Formula & Space group & Case & lab value & Functional & Remark & Result \\
\hline
monoclinic ZrO2 & P21/c & C on O's site next to La on Zr's site & - & r2SCAN & the host may rearrange around C_O–La_Zr(+5); C_O–La_Zr(+5) may not be converged & metastable transition level above valence band (+5/+4) 2.26 eV \\
La$_4$Ni$_3$O$_{12}$ & C2/m & - & - & r2SCAN & - & energy above competing phases 6 meV/atom \\
C16H15NO3S2 & P-1 & C vacancy, site 2i at 0.08 0.71 0.52, in equilibrium with the phases into which the crystal would decompose & - & r2SCAN+rVV10 with HSE06 band edges & - & formation energy with Fermi level at valence band top (charge 0) 0.72 eV \\
La$_4$ThSb$_5$ & I4/m & - & - & r2SCAN & - & volume 35 Å³/atom \\
Al2GeO4F2 & P42/mnm & - & Al2GeO4F2 (Pnma): volume = 10.11 Å³/atom (302 K, diffraction) & r2SCAN & - & volume 9 Å³/atom \\
GaS & R-3m & - & GaS (P63/mmc): refractive index = 2.715 (at 633 nm); GaS (hexagonal, P63/mmc): electronic permittivity = 6.7 (in the basal plane) & r2SCAN+rVV10 shifted to the HSE06 gap & - & refractive index at long wavelengths 2.48; electronic permittivity 6.14; refractive index at 589 nm 2.62; birefringence at long wavelengths 0.027; birefringence at 589 nm 0.017; onset of direct absorption at 1 per μm 2.78 eV \\
NdAuSn & P6$_3$/mmc & - & - & r2SCAN & - & states at Fermi level with spin-orbit coupling 0.34 per eV per atom \\
CaPdF$_6$ & R$\bar{3}$ & - & - & r2SCAN shifted to the HSE06 gap & - & onset of direct absorption at 1 per μm 4.58 eV; calculated onset above band gap 0.07 eV; onset of direct absorption at 10 per μm 4.78 eV; direct absorption at 589 nm 0.00 per μm; efficiency of an ideal solar cell 0.5 μm thick by direct absorption 0.0 % \\
ZrMnRhGe & F-43m & on the lattice of TiMnRhGe & - & r2SCAN & - & bulk modulus 316 GPa \\
(11$\bar{2}$0) Ca$_2$Zn$_2$SiGe surface & P$\bar{6}$m2 & 4.2 Å thick layer & - & HSE06 & - & surface ionization energy 3.4 eV \\
Li3UF6 & P2_1/m & - & - & r2SCAN+U & - & bulk modulus 77 GPa \\
schafarzikite (FeSb$_2$O$_4$) & - & - & - & r2SCAN+U shifted to the HSE06 gap & - & calculated onset above band gap 0.29 eV; onset of direct absorption at 10 per μm 3.77 eV; direct absorption at 589 nm 0.19 per μm; efficiency of an ideal solar cell 0.5 μm thick by direct absorption 10.9 % \\
ordered Sn$_{0.5}$Si$_{0.5}$O$_2$ & Pmmm & - & - & HSE06 & without LO-TO splitting & highest zone-center phonon 943 cm-1 \\
CoTaTe2 & P3m1 & holes & - & r2SCAN with spin–orbit coupling & The undoped crystal's own electrons and holes change the coefficient by 10 μV/K or more up to 10¹⁹ per cm³ at 600 K and up to 10²⁰ at 900 K, and the second set's often at heavier doping and lower temperature too. Those values hang on the gap, and on giving electrons and holes the same relaxation time. r2SCAN usually makes a gap too narrow. HSE06 gives these bands a gap of 0.70 eV & highest power factor over relaxation time (300 K) 8.6 ×10¹⁰ W/(m K² s); highest power factor over relaxation time (600 K) 21 ×10¹⁰ W/(m K² s); highest power factor over relaxation time (900 K) 32 ×10¹⁰ W/(m K² s) \\
Ta$_2$V$_3$Co & R$\bar{3}$m & - & - & HSE06 & - & elastic constant C33 401.3 GPa; elastic constant C44 80.78 GPa; Poisson's ratio (Hill average) 0.343; longitudinal speed of sound in a polycrystal 5.547 km/s; transverse speed of sound in a polycrystal 2.709 km/s; elastic Debye temperature 374.8 K \\
KTbO2 & R-3m & - & - & r2SCAN & - & field gradient Vzz (K) -3.84 ×10²¹ V/m²; field gradient's asymmetry (K) 0.00; quadrupole coupling size (K) 5.60 MHz; highest NQR line (K) 2.80 MHz; field gradient Vzz (O) 0.38 ×10²¹ V/m²; field gradient's asymmetry (O) 0.00 \\
omega-Zr & P6/mmm & - & - & r2SCAN & - & mean on site force constant (Zr) 104 N/m \\
La2ZnBi4 & P-4m2 & - & - & r2SCAN+rVV10 & - & magnetic moment 0.0 μB/atom \\
Cu$_2$CrS$_4$ & P$\bar{4}$2m & - & - & r2SCAN and r2SCAN+rVV10 & - & static dielectric constant 8 \\
NaYb(CO$_3$)F$_2$ & Pnma & - & - & r2SCAN & - & other spins edge below the valence band top 0.14 eV; other spins edge above the conduction band bottom 5.20 eV \\
YCuMgTe$_3$ & P2$_1$/m & conduction electrons & - & HSE06 with spin–orbit coupling & - & Seebeck coefficient at 300 K (doping 1e+18 per cm³) -399 μV/K; Seebeck coefficient at 300 K (doping 1e+19 per cm³) -208 μV/K; Seebeck coefficient at 300 K (doping 1e+20 per cm³) -64 μV/K; Seebeck coefficient at 300 K (doping 1e+21 per cm³) -28 μV/K \\
Sr$_7$H$_{12}$Cl$_2$ & P$\bar{6}$ & - & - & HSE06 & - & calculated least direct gap 5.02 eV; calculated band gap with spin-orbit coupling 4.94 eV \\
(0 0 1) Mn$_3$Pd$_5$ surface & Cmmm & terminated by MnPd$_3$ over Mn$_2$Pd$_2$ & - & r2SCAN & - & work function 4.5 eV \\
ZnSe2 & P-421m & - & - & r2SCAN & - & binding energy of a hydrogen-like donor 127.5 meV; orbital radius of a hydrogen-like donor 7.9 Å; static permittivity that screens a point charge 7.2 \\
(1 1 $\bar{2}$) Ag$_3$ZnIn surface & P$\bar{1}$ & - & - & r2SCAN & - & surface energy 0.8 J/m2 \\
(1 1 0) Ti$_3$WIr$_2$ surface & Cmmm & terminated by half a layer of Ir over Ti and Ir & - & r2SCAN & - & work function 4.0 eV \\
Mg$_2$CdZn$_2$S$_5$ & I$\bar{4}$m2 & mobile holes (h⁺) & - & HSE06 with spin–orbit coupling & - & highest power factor over relaxation time (300 K) 12 ×10¹⁰ W/(m K² s); highest power factor over relaxation time (600 K) 31 ×10¹⁰ W/(m K² s); highest power factor over relaxation time (900 K) 54 ×10¹⁰ W/(m K² s) \\
ε-TiO & - & (0001) in-plane biaxial strain of +0.75% & - & PET-OMat-S (machine-learned potential) & - & energy relative to the unstrained cell 1.663 meV/atom; mean in-plane stress, positive in tension 3.334 GPa \\
Y4Pt3Zn & Pmm2 & - & - & r2SCAN & - & elastic constant (C11) 118 GPa; elastic constant (C12) 79.8 GPa; elastic constant (C13) 71.9 GPa; elastic constant (C22) 134 GPa; elastic constant (C23) 87.1 GPa; elastic constant (C33) 142 GPa \\
TlBa$_2$YO$_5$ & Cmc2$_1$ & - & - & r2SCAN & - & mean Bader charge (Tl) 1.40 e; mean Bader charge (Ba) 1.53 e; mean Bader charge (Y) 2.18 e; mean Bader charge (O) -1.33 e \\
AgCuZrTe3 & C2/m & - & - & r2SCAN with spin–orbit coupling & The undoped crystal's own electrons and holes change the coefficient by 10 μV/K or more up to 10¹⁸ per cm³ at 300 K, up to 10¹⁹ at 600 K and up to 10²⁰ at 900 K, and the second set's often at heavier doping and lower temperature too. Those values hang on the gap, and on giving electrons and holes the same relaxation time. r2SCAN usually makes a gap too narrow. HSE06 gives these bands a gap of 0.54 eV & undoped carriers of each sign (300 K) 1.6e+17 per cm³; undoped carriers of each sign (600 K) 5.9e+18 per cm³; undoped carriers of each sign (900 K) 2.7e+19 per cm³ \\
ScHf$_3$Si$_4$ & Pm & - & - & r2SCAN & - & states at the Fermi level per eV per atom of its element (Sc 3d) 0.59; states at the Fermi level per eV per atom of its element (Hf 5d) 0.62; states at the Fermi level per eV per atom of its element (Si 3p) 0.13 \\